First-principles data

Within BLYP, LaCuOS (lanthanum copper oxysulfide) [#129] is found to have a lattice constant a of 4.068 Å and a lattice constant c of 8.810 Å. In experiments on LaCuOS (P4/nmm), a = 3.994, c = 8.521 Å.
Within r²SCAN, hexagonal Ti3Sn is found to have a lattice constant a of 5.889 Å, a lattice constant c of 4.750 Å, a density of 6.108 g/cm³ and a mean distance to the nearest neighbour of 2.914 Å. Experimentally, Ti3Sn (P63/mmc) has a = 5.921, c = 4.762 Å (D0_19) and a density of 6 g/cm³.
AlPS2Se2 [#1] was studied in r²SCAN, where its lattice constant a equals 5.760 Å, its lattice constant b equals 5.771 Å, its lattice constant c equals 5.946 Å, its density equals 3.130 g/cm³ and its mean distance to the nearest neighbour equals 2.144 Å.
Within r²SCAN, Mg substituting for Ag in CsAgTeS3 [#14] (1 out of 4) is found to have a lattice constant a of 7.862 Å, a lattice constant b of 11.02 Å, a lattice constant c of 8.725 Å, a mean distance from the doped site to its 4 nearest neighbours of 2.465 Å and a change in volume per atom of -0.428 %.
Al substituting for C in K2MgC2O6 [#166] (1 out of 8) was studied in r²SCAN, where its lattice constant a equals 5.247 Å, its lattice constant c equals 17.17 Å, its mean distance from the doped site to its 3 nearest neighbours equals 1.668 Å and its change in volume per atom equals 3.591 %.
CaC2-type cerium dicarbide was studied in AM05, where its lattice constant a equals 3.708 Å and its lattice constant c equals 6.254 Å. As measured, CeC2 (I4/mmm) has a = 3.878, c = 6.488 Å.
Within HSE, GaAl2BN4 [#10] is found to have a lattice constant a of 5.154 Å, a lattice constant b of 2.692 Å, a lattice constant c of 5.178 Å, a density of 4.872 g/cm³, a mean distance to the nearest neighbour of 1.868 Å and a β of the conventional cell of 115.3 °.
hcp holmium was studied in r2SCANh, where its lattice constant a equals 3.580 Å and its lattice constant c equals 5.774 Å. As measured, Ho (P63/mmc) has a = 3.58, c = 5.62 Å (hcp, 298 K).
the calcium palladium platinum hydride Ca2PdPtH8 [#12] was studied in r²SCAN, where its lattice constant a equals 7.900 Å, its lattice constant b equals 4.839 Å, its lattice constant c equals 7.769 Å, its density equals 5.002 g/cm³, its mean distance to the nearest neighbour equals 1.784 Å and its β of the conventional cell equals 119.4 °.
Within r²SCAN, MoPAs [C2/m] is found to have a lattice constant a of 8.801 Å, a lattice constant b of 3.258 Å, a lattice constant c of 7.608 Å, a density of 7.106 g/cm³, a mean distance to the nearest neighbour of 2.440 Å and a β of the conventional cell of 120.1 °.
SbSBr (antimony sulfide bromide) [#62] was studied in r2SCAN+D3, where its lattice constant a equals 8.353 Å, its lattice constant b equals 3.947 Å and its lattice constant c equals 9.785 Å. Measurements on it find a = 8.178, b = 3.934, c = 9.7 Å (diffraction, on the paper's own axes).
Within r²SCAN, Ga substituting for Zn in AgCuZnSnTe4 [I-4] (1 in 5) is found to have a lattice constant a of 6.265 Å, a lattice constant c of 12.46 Å, a mean distance from the doped site to its 4 nearest neighbours of 2.678 Å and a change in volume per atom of 0.573 %.
α-N [Pa-3] (at 1.5 GPa) was studied in HSE06+D3 (remark: doubtful: the pseudopotential, basis or grid may have caused an error), where its lattice constant a equals 5.202 Å, its density equals 1.321 g/cm³ and its change in volume equals -17.48 %. Measurements on N (α, Pa-3) at ambient pressure find a = 5.661 Å (below -237.6 °C). Measurements on N2 (solid, Pa-3) at ambient pressure find a density of 1.03 g/cm³ (corrected to 0 K).
3R-molybdenum(IV) selenide was studied in r2SCAN+rVV10, where its lattice constant a equals 3.308 Å, its lattice constant c equals 19.60 Å, its density equals 6.808 g/cm³ and its mean distance to the nearest neighbour equals 2.528 Å. As measured, it has a = 3.292, c = 19.392 Å (3-layer polytype, powder). As measured, MoSe2 (hexagonal, P63/mmc) has a density of 6.9 g/cm³ (298 K).
Within r²SCAN, V5W4 [P-3m1] is found to have a lattice constant a of 4.334 Å, a lattice constant c of 7.957 Å, a density of 12.70 g/cm³ and a mean distance to the nearest neighbour of 2.643 Å.
Sr2Ga3 [C2/c] was studied in r²SCAN, where its lattice constant a equals 4.778 Å, its lattice constant b equals 26.94 Å and its lattice constant c equals 4.332 Å.